RPBE gives ilmenite CoTiO<sub>3</sub> an electronic dielectric constant of 11.2. Experiment gives it an electronic permittivity of 5.18 (ilmenite, single crystal, in the basal plane, 300 K, far-infrared reflectivity fit).
r2SCAN+rVV10 gives Pnnm CuSe2(010) on Fm-3m Mg2Ge(110) a shortest interfacial contact distance of 2.50 Å and an interface dipole (ID) of 1.05 eV.
r2SCAN predicts that Nb<sub>2</sub>VGe<sub>2</sub> [P4/mbm, #127] has a plasma frequency of 2.89 eV, a Fermi-surface rms average of v<sub>F</sub> of 3.60 ×10⁵ m/s, a ρ<sub>0λ</sub> product of 22.5 ×10⁻¹⁶ Ω m², a minimum plasma frequency of 2.81 eV, a maximum plasma frequency of 3.04 eV and a ρλ product along the best axis of 19.3 ×10⁻¹⁶ Ω m².
r2SCAN predicts that Hf<sub>2</sub>TiN<sub>2</sub> [C2/m, #12] (remark: metallic, and in good metals electrons carry most of the heat) has an electronic thermal conductivity κ<sub>e</sub> at 300 K estimated using the Wiedemann-Franz law of 20 W m-1 K-1, a bulk modulus divided by modulus of rigidity of 1.65, a v<sub>l</sub> of 5.98 km s⁻¹, a transverse elastic wave velocity v<sub>t</sub> of 3.46 km s⁻¹, an average sound velocity of 3.85 km s⁻¹, a T<sub>D</sub> of 487 K and a lower limit of lattice thermal conductivity of 1.3 W m-1 K-1.
HSE06 with spin–orbit coupling gives electrons as charge carriers in BaYAuSe<sub>3</sub> [Cmcm, #63] a maximum power factor divided by relaxation time at 300 K of 5.5 ×10¹⁰ W/(m K² s), a maximum power factor divided by relaxation time at 600 K of 16 ×10¹⁰ W/(m K² s) and a maximum power factor divided by relaxation time at 900 K of 29 ×10¹⁰ W/(m K² s).
HSE06 gives TaMoAu<sub>2</sub> [Cmmm, #65] (lattice fixed to that of TaMoIr<sub>2</sub>) a DOS within ~0.2 eV of E<sub>F</sub> of 0.670 states/eV per atom and a ⟨v<sub>F</sub>⟩ of 4.487 10⁵ m/s.
PBEsol with spin–orbit coupling predicts that TiTe4 [P4/mcc] has an unscreened plasma frequency of 1.9 eV, a root mean square electron velocity on the Fermi surface of 0.39 ×10⁶ m/s, a DOS at E<sub>F</sub> summed over both spin channels of 0.24 per eV per atom, a λ<sub>e</sub>-ph of 0.22, a transport electron-phonon coupling constant of 0.20 and a λ<sub>tr</sub>-weighted median phonon energy of 12 meV.
r2SCAN predicts that RhIr2Te6 [C2/m] (remark: metallic, and in good metals electrons carry most of the heat) has a bulk modulus divided by modulus of rigidity of 1.82, a v<sub>l</sub> of 4.05 km s⁻¹, a transverse elastic wave velocity v<sub>t</sub> of 2.28 km s⁻¹, an average sound velocity of 2.54 km s⁻¹, a T<sub>D</sub> of 261 K and a lower limit of lattice thermal conductivity of 0.57 W m-1 K-1.
PBEsol predicts that FrLi<sub>3</sub>S<sub>2</sub> [P-3m1, #164] has a min. optical phonon freq. at Γ (imag. as negative) of -68.67 cm⁻¹, an average electronic part of the relative permittivity of 3.080, an isotropically averaged refractive index n(λ → ∞) of 1.755 and a n<sub>e</sub> − n<sub>o</sub> of -0.065.
vdW-DF3-opt2 predicts that Ba<sub>5</sub>Nb<sub>4</sub>O<sub>15</sub> [P-3m1, #164] has a formation energy from the elements of -3.18 eV per atom.
r2SCAN gives L12 CrPd3 [Pm-3m] a CIE L* of 80, a colour parameter a* of 9, a CIE 1976 b* coordinate of 0.00 and a C* value in CIELAB color space of 9.
r2SCAN+rVV10 with HSE06 band edges gives Fd-3m C(100) on I-42m Zr3GeO8(001) a valence band discontinuity ΔE<sub>v</sub> (positive if higher in C) of 2.87 eV and a conduction band discontinuity ΔE<sub>c</sub> (positive if higher in C) of 2.46 eV.
HSE06 with spin–orbit coupling gives the HgCdSe (68.75% Hg)–HgCdSe (25% Hg) heterointerface, pseudomorphic on CdS<sub>0.25</sub>Se<sub>0.75</sub>(001) a conduction band discontinuity ΔE<sub>c</sub> (positive if higher in Hg<sub>0.25</sub>Cd<sub>0.75</sub>Se) of 0.498 eV, a valence band discontinuity ΔE<sub>v</sub> (positive if higher in Hg<sub>0.6875</sub>Cd<sub>0.3125</sub>Se) of 0.236 eV, a calculated E<sub>g</sub>(Hg<sub>0.6875</sub>Cd<sub>0.3125</sub>Se) of 0.166 eV and a calculated E<sub>g</sub>(Hg<sub>0.25</sub>Cd<sub>0.75</sub>Se) of 0.901 eV.
r2SCAN predicts that BaZnBiBr [R-3m] has a formation energy from the elements of -1.23 eV per atom.
r2SCAN+U+rVV10 shifted to the HSE06 gap gives NaAg<sub>2</sub>CrBr<sub>6</sub> [R3, #146] a calculated blueshift of the absorption onset from the bandgap of 0.02 eV, a threshold energy for direct absorption of 10 per micrometer of 2.55 eV, a direct optical absorption coefficient α at λ = 589 nm of 0.00 per μm and a theoretical maximum power conversion efficiency of a 0.5 μm thick solar cell from direct absorption of 15.7 %.
PBEsol predicts that TaPt<sub>2</sub>Ni [Pmmn, #59] has an atomic volume of 14.3 Å³/atom.
r2SCAN+rVV10 predicts that ordered Mg<sub>0.5</sub>Hg<sub>0.5</sub>Se [Cm, #8] (temperature: 300 K) has a median velocity of phonons carrying heat along the best-conducting direction of 1.8 km s⁻¹ and a median lifetime of heat-carrying phonons along the direction of highest thermal conductivity of 4.1 ps.
r2SCAN gives ordered In<sub>0.75</sub>Ga<sub>0.25</sub>P<sub>0.75</sub>Sb<sub>0.25</sub> [Amm2, #38] a formation energy from the elements of -0.33 eV per atom.
r2SCAN+rVV10 predicts that TcClF<sub>3</sub> [Cmmm, #65] has a Tc 4d electron count per atom (filled states) of 4.8, a VBM-referenced center of mass of the occupied Tc 4d partial DOS of -3.68 eV, a Cl 3p electron count per atom (filled states) of 5.0, a VBM-referenced center of mass of the occupied Cl 3p partial DOS of -3.96 eV, a F 2p electron count per atom (filled states) of 5.5 and a VBM-referenced center of mass of the occupied F 2p partial DOS of -4.09 eV.
r2SCAN+rVV10 gives CsNdS<sub>2</sub> [R-3m, #166] (remark: without LO-TO splitting) a highest-frequency Γ mode without LO–TO splitting of 264 cm⁻¹.
r2SCAN gives ordered Mg<sub>1.5</sub>Zn<sub>3.5</sub>Al [R-3m, #166] a shear elastic modulus of 29.2 GPa, an elastic modulus (E) of 77.4 GPa, a Poisson's ratio (μ) of 0.33, a density ρ of 4.94 g/cm3, a bulk modulus B of 74.4 GPa and an A^U of 0.40.
r2SCAN predicts that Al<sub>2</sub>S<sub>3</sub> [R-3c, #167] has an avg. Bader charge (Al) of 2.37 e and an avg. Bader charge (S) of -1.58 e.
r2SCAN predicts that Rb<sub>2</sub>SrP<sub>2</sub>O<sub>6</sub> [C2/m, #12] has an average on-site IFC (Rb) of 39 N/m, an average on-site IFC (Sr) of 131 N/m, an average on-site IFC (P) of 906 N/m and an average on-site IFC (O) of 300 N/m.
PBEsol gives SnCd<sub>2</sub>HgS<sub>4</sub> [I-42m, #121] (remark: doubtful) a CBM effective mass of 0.91 m₀.